First-principles data

With r2SCAN, we obtain for cubic Zr₄Ir₄Cu₄AlGa₃ [P4̄3m] a mass density of 10.84 g/cc, a mean nearest-neighbour (NN) spacing of 2.713 Å, an a-axis length of 6.289 Å, an average distance between Al and its 8 nearest neighbours of 2.707 Å and an average distance between Ga and its 8 nearest neighbours of 2.729 Å.
Calculations on orthorhombic Hf₅ZrFeAs₂ [Amm2] with r2SCAN yield a ΔE_f of -0.63 eV per atom.
Calculations on tetragonal ScPd₂Au [P4/mmm] with r2SCAN yield a reflectivity for light of wavelength 450 nm of 68 %, a reflectivity for light of wavelength 550 nm of 60 %, a reflectivity for light of wavelength 633 nm of 60 % and a reflectivity for light of wavelength 650 nm of 59 %.
Calculations on rhombohedral MgIn₂Te₄ [R3̄m] with r²SCAN+rVV10 yield an electron band mass of 0.12 m₀.
With r2SCAN, we obtain for orthorhombic CaLa₂Cu₄Si₄ [Immm] a color coordinate L* of 72, a CIELAB a* of 4, a b* (CIELAB color) of 3 and a metric chroma C*_ab of 5.
Calculations on a sheet of monoclinic SnTiNb₂S₈ [C2] (1-layer-thick film) with rVV10 yield a cleavage energy of 0.42 J m⁻².
Calculations on monoclinic La₆As₃P₂S [C2/m] with r²SCAN+rVV10 yield a shear modulus of 46.4 GPa, a Young's modulus E of 116 GPa, a Poisson ratio (ν) of 0.25, a mass density of 5.67 g/cc, a B of 76.7 GPa and a universal anisotropic index of 0.86.
Calculations on electrons in AuGeP [C2] with r²SCAN + SOC (remark: The undoped crystal's own electrons and holes change the coefficient by 10 μV/K or more up to 10¹⁸ per cm³ at 600 K and up to 10¹⁹ at 900 K, and the second set's often at heavier doping and lower temperature too. Those values, of which some even have their sign reversed, hang on the gap, and on giving electrons and holes the same relaxation time. r2SCAN usually makes a gap too narrow. HSE06 gives these bands a gap of 0.57 eV) yield a Seebeck coefficient at 900 K and a carrier concentration of 1e+18 cm⁻³ of 23 μV/K, a Seebeck coefficient at 900 K and a carrier concentration of 1e+19 cm⁻³ of -177 μV/K, a Seebeck coefficient at 900 K and a carrier concentration of 1e+20 cm⁻³ of -248 μV/K and a Seebeck coefficient at 900 K and a carrier concentration of 1e+21 cm⁻³ of -127 μV/K.
Calculations on trigonal SrCdSbH [P3m1] with r2SCAN yield an E_hull of 13 meV atom⁻¹, a cohesive energy of the solid of 2.60 eV per atom, a mass density of 5.55 g/cc and a heat of formation with spin-orbit effects included of -0.661 eV per atom.
Calculations on 1T-SiTe₂ [P3̄m1] with HISS yield an electronic DOS in a window of about ±0.4 eV centered on the Fermi energy of 0.277 states/eV per atom.
Calculations on monoclinic Ta₂V₄C₃P₃ [C2/c] with r2SCAN yield an unscreened free-carrier plasma energy ħω_p of 3.37 eV, a minimum principal-axis bare plasma energy ħω_p,min of 3.23 eV, an energy of the lowest-lying plasmon of 22.51 eV, a solar absorptance at zero transmittance of 45 %, a visible transmittance T_vis at a film thickness of 10 nm of 24 % and a hyperbolic bandwidth of 0.00 eV.
With r²SCANh, we obtain for cubic NdB₆ [Pm3̄m] a volume per atom of 10.0 Å³ per atom. When it is measured, the volume is 10.05 Å³/atom (diffraction).
Calculations on tetragonal LiGaSe₂ [P4̄m2] with PBEsol+D3(BJ) yield a calculated minimum direct band gap of 1.170 eV. In the lab, LiGaSe2 (Pna21) shows a band gap of 3.13 eV (295 K, optical transmittance).
With HSE06, we obtain for monoclinic K₂Ti₄O₉ [C2/m] (at 8 GPa) a calculated minimum direct band gap of 5.062 eV and a hole effective mass m_h* harmonically averaged over directions of 4.806 m₀. Experiment gives K2Ti4O9 (C2/m) at ambient pressure a band gap of 3.54 eV (optical absorption edge).
Calculations on orthorhombic Li₂LaSbO₄ [Imma] with PBEsol yield an electron band mass of 0.28 m₀.
Calculations on alpha-La(IO₃)₃ with r2SCAN yield an E_hull of 0.0 meV atom⁻¹, a cohesive energy of the solid of 3.62 eV per atom, a mass density of 5.42 g/cc and a heat of formation with spin-orbit effects included of -1.051 eV per atom. As measured, La(IO3)3 (phase not stated) has a formation enthalpy of -334 kcal/mol (298 K).